formula	symmetry	system	method	remark	result	experimental value
Cu3VSe2S2	Cmm2	-	DFT (r2SCAN)	-	density 4.68 g cm⁻³; formation energy with respect to competing phases -2 meV atom⁻¹; energy of cohesion 4.06 eV per atom	-
K3HoS3	C2/m	-	DFT (r2SCAN)	-	density 2.72 g cm⁻³; formation energy with respect to competing phases 101 meV atom⁻¹	-
AgMo	P4/nmm	-	DFT-LDA	-	electronic DOS in a window of about ±0.2 eV centered on the Fermi energy 0.754 states/eV per atom; mean magnitude of the group velocity on the Fermi surface 4.063 10⁵ m/s	-
Ta2RuCu	I4/mmm	-	DFT (r2SCAN)	-	lowest optical phonon frequency at Γ (imaginary shown as negative) 111.4 cm-1	-
Hf2Zr2CN3	R-3m	-	DFT (r2SCAN)	-	density 10.18 g cm⁻³; formation energy with respect to competing phases 49 meV atom⁻¹; energy of cohesion 7.47 eV per atom; DOS(EF) 0.29 per eV per atom	-
ScAlN2	P4/mmm	-	DFT-LDA	-	average electron effective mass 0.20 m₀	-
PbC2O4	P42/mnm	-	hybrid DFT (HSE06)	-	calculated Eg 3.66 eV	-
TiTaRhAl	P4mm	-	DFT (r2SCAN)	-	lowest optical phonon frequency at Γ (imaginary shown as negative) 112.7 cm-1	-
Y4NiCu3Si4	Pm	-	r2SCAN, for the best-conducting or the mean polarisation	above a zero of ε1 at 0.62 eV that is too damped to count	energy of the first plasmon for the polarisation of highest conductivity or averaged over polarisations 15.42 eV	-
YRuSi	P4/nmm	-	r2SCAN, from the Fermi surface	-	mean free-carrier plasma frequency ωpl 3.45 eV	-
W4SeS7	Cm	-	optB88-vdW	-	calculated width of the largest electronic gap close to EF 1.003 eV; calculated energy gap between occupied and unoccupied states 1.003 eV	-
GaTaO4	I41md	-	DFT (r2SCAN)	-	density 8.03 g cm⁻³; energy of cohesion 6.34 eV per atom	-
NiO/NiO/NiO/Pd(100) under 2% tensile strain	-	-	PBE+U	-	work function W 3.90 eV; ΔE_ordering 89.9 meV; thickness-integrated film stress -15.0 N/m; ideal work of separation 0.849 J/m2	-
zinc-blende AlP (110) surface	F-43m	thickness t = 5.8 Å	SCAN	-	VBM depth below vacuum 5.78 eV	-
fluorite-type PtGa2	-	-	RPBE	-	calculated Eg 0.00 eV	band gap 0 eV (CaF2 type, a metal, no gap)
carbon-doped GaAs grown at 550 °C and anion share 0.8 with a dopant concentration of 10^19.5 cm⁻³	-	-	VASP (PBEsol)	in holes, at the solubility limit	log10 of the doping limit in cm⁻³ 16.40	-
HfSiC2	P3m1	-1.6% biaxial strain in the (0001) plane	revPBE	-	volume 13.3 Å3/atom	-
AgMoO2(PO4)	C2	-	TASK	-	calculated Eg^dir − Eg (TASK) 0.07 eV	-
K3AuO	Pm-3m	-	DFT (r2SCAN)	-	calculated minimum vertical band gap 0.773 eV	-
Rh2Ga9	Pc	-	DFT (r2SCAN)	-	ΔEf -0.34 eV per atom	-
zinc-blende ZnS	F-43m	under biaxial strain of +2.4% in the (001) plane	GW (G₀W₀@PBE)	-	calculated minimum vertical band gap 3.203 eV	unstrained ZnS (β, F-43m): band gap 3.6 eV (0 K)
PbTiO3	P4mm	under biaxial strain of +1% in the (001) plane	GW (G₀W₀@PBE)	-	calculated minimum vertical band gap 3.702 eV	-
Na2AuSb	Cmcm	-	r2SCAN+rVV10 with independent particles and r2SCAN+rVV10's gap	-	high-frequency dielectric constant ε∞ in the independent-particle approximation 15.32; polarization-dependent absorption edge shift 0.61 eV	-
PdPtGeSi	Pmc21	1 + 1 superlattice	MACE-MPA-0 (machine-learned potential)	-	ΔEf -0.52 eV per atom	-
MnPd2F6	Pbca	-	r2SCAN+U	-	net magnetic moment μ 0.00 μ_B/atom	-
dolomite-type BaTi(BO3)2	R-3	-	hybrid DFT (HSE06)	-	calculated lowest direct bandgap 4.37 eV; density 4.16 g cm⁻³	-
NiMo2O6	Pnnm	-	r2SCAN+U	-	maximum atomic magnetic moment μ_max 1.67 Bohr magnetons; magnetization 0.00 T; energy gain of the FM state over the most stable alternative spin configuration -28 meV per magnetic atom	-
ZnBe(CN2)2	C222	-	hybrid DFT (HSE06)	-	calculated lowest direct bandgap 5.13 eV; density 2.85 g cm⁻³	-
α-Mg3Bi2	P-3m1	-	HSE06 with spin-orbit coupling	-	HSE06+SOC band gap 0.00 eV; signed inversion gap at the HSE06 level (positive if normal, negative if inverted) -0.17 eV	-
Sc2Co2In	P4/mbm	-	DFT (r2SCAN)	-	density 6.17 g cm⁻³; formation energy with respect to competing phases 97 meV atom⁻¹; energy of cohesion 4.28 eV per atom; DOS(EF) 0.78 per eV per atom	-
Au5HCl4	I4/mmm	-	r2SCAN+D3(BJ)	-	volume 23.6 Å3/atom	-
Nb3O2Cl5	Pnnm	-	r2SCAN+rVV10	-	volume 19.6 Å3/atom	volume 19.56 Å³/atom (diffraction)